First electron affinity
- germanium: 119 kJ/mol
- sulfur: 200 kJ/mol
- lead: 34 kJ/mol
- osmium: 104 kJ/mol
- hydrogen: 73 kJ/mol
- lithium: 60 kJ/mol